At the CAM-B3LYP level, ZnInPTe [R3m] shows a computed band gap of 3.79 eV. According to GW (G0W0@r2SCAN), Mg4Se3S [Pmn21] has a computed band gap of 4.85 eV. When Ba3V2O8 (R-3m) is measured, the band gap is 3.8 eV (powder, diffuse reflectance). According to r2SCANh, Ba3V2O8 [R-3m] has a computed band gap of 5.15 eV. At the HSE06 level, Ag7AlF12 [P-1] shows a computed band gap of 1.19 eV.